CoCs2As2 (Amm2), double counting: following, kelvin: 600; PBEsol+DMFT at 600 K, paramagnetic; paramagnetic DFT+DMFT gap 0.0 eV; mass renormalisation factor within DMFT 3.0; DMFT electronic specific heat coefficient per formula unit 52.7 mJ/(mol K²); maximum persistent local magnetic moment along one axis in the paramagnetic state (DMFT) 1.0 Bohr magnetons; maximum DMFT instantaneous local moment √⟨m_z²⟩ 1.54 Bohr magnetons
InGaPSb (P4mm); r2SCAN+D3(BJ); density of states N(E) averaged over approximately E_F ± 0.2 eV 0.326 states/eV per atom; average Fermi velocity 8.824 10⁵ m/s
PtIrSi (F-43m); DFT-PBE; shear modulus 90 GPa; modulus of elasticity 240 GPa
KLi3I4 (Pm-3m); DFT-PBE; bulk elastic modulus 16 GPa
BeBa2Li2Si5O14 (P2); DFT-r2SCAN; ρ_calc 3.75 g/cm^3; cohesion energy 6.12 eV/atom
Bi2BaSb2O9 (I4/mmm); DFT-HSE06; calculated E_gap 1.75 eV
rock-salt strontium selenide; DFT-r2SCAN; V/N 30.9 Å³ per atom; vs experiment: volume 30.23 Å³/atom (diffraction)
SnHg2Mg3 (Pmma), wavelength: 250, thickness: 10; PBEsol, from the optical spectrum; free-carrier plasma energy 8.21 eV
ordered Hg0.5Cd0.5Se (R3m); DFT-PBEsol; ρ_calc 6.830 g/cm^3; mean NN distance 2.646 angstrom; unit-cell parameter a 4.330 angstrom; c-axis lattice parameter 21.15 angstrom; mean distance between the cadmium site and the 4 closest atoms 2.642 angstrom
Mg4HfAl3B4 (P-6m2); DFT-r2SCAN; formation enthalpy -0.25 eV/atom
ScFeSrO4 (Pmn21); r2SCAN+U+rVV10; calculated smallest valence-to-conduction band separation at the same k-point 3.01 eV
Ti2SnPb3O9 (Cm); DFT-HSE06; calculated direct gap E_g,dir 3.948 eV
PbMo2O6 (P4/mmm); DFT-PBEsol; formation enthalpy -1.87 eV/atom
MnCoCuF6 (C2/c); r2SCAN+U; ρ_calc 4.56 g/cm^3; formation energy ΔE_cp relative to the most competing phases 57 meV per atom
Mn4O7 (P-1); r2SCAN+U; formation enthalpy -1.88 eV/atom
PdCuCs2I5 (Pmm2); DFT-HSE06; calculated E_gap 1.46 eV
CaNi2P2 (I4/mmm); DFT-r2SCAN; V/N 14.1 Å³ per atom
Sn4ThSb5 (R-3m); r2SCAN, for the best-conducting or the mean polarisation; lowest plasmon energy ħω_p (highest-conductivity or averaged polarization) 14.76 eV
D022 vanadium trialuminide (I4/mmm), under biaxial strain of +1% in the (001) plane; DFT-r2SCAN; average Fermi velocity 2.221 10⁵ m/s; E_strained − E_unstrained 2.889 meV per atom; average in-plane stress (σ_xx + σ_yy)/2 (tensile > 0) 3.123 GPa
rock-salt BaSe (Fm-3m), at 6 GPa; DFT-PBEsol; V/N 31.3 Å³ per atom; vs experiment: BaSe (Fm-3m) at ambient pressure: volume 35.94 Å³/atom (diffraction)
FeNiSe2 (Pmma); r2SCAN+rVV10; ρ_calc 6.72 g/cm^3; cohesion energy 4.10 eV/atom
rock-salt hafnium carbide; DFT-r2SCAN; formation enthalpy -1.14 eV/atom; vs experiment: formation enthalpy -55 kcal/mol (cubic face-centered)
ScNa3Br6 (P-31c); r2SCAN, of the electrons alone, at long wavelengths; n 1.725; birefringence 0.022
Sr2N (strontium subnitride) (R-3m), lattice parameters set to Ca2N values; DFT-PBEsol; bulk elastic modulus 58 GPa
LaRbS2 (R-3m); HSEsol; magnetic moment 0.00 Bohr magnetons per atom
InTe (indium monotelluride) (P63/mmc), 2D form, number of layers: 1; PET-OMat-S+D3(BJ) (machine-learned potential); cleavage energy 0.31 J m-2
Hf2BI (P63/mmc); DFT-r2SCAN; ρ_calc 10.57 g/cm^3; formation energy ΔE_cp relative to the most competing phases 141 meV per atom; cohesion energy 5.67 eV/atom; Fermi-level density of states 0.23 per eV per atom
Na2LiN3O9 (Cc); r2SCAN, of the electrons alone, at long wavelengths; n 1.516; birefringence 0.233
ordered SnS1.5Se0.5 (Pmc21), 2D form, 2 layers thick; MACE-MPA-0+D3(BJ) (machine-learned potential); cleavage energy 0.38 J m-2
RbTaO3 (rubidium tantalate) (R-3); DFT-HSE06; calculated E_gap 6.01 eV
Te–Ga pair in 10-µm-thick silicon with a doping concentration of 2×10¹⁴ cm⁻³; VASP (PBE, full mesh); first defect level above the valence band maximum 0.878 eV; last defect level's depth below E_c 0.276 eV; log₁₀ J_d -19.6 A/cm²
Mn2CdOSe2 (I-4m2); r2SCAN+rVV10; magnetic moment 0.00 Bohr magnetons per atom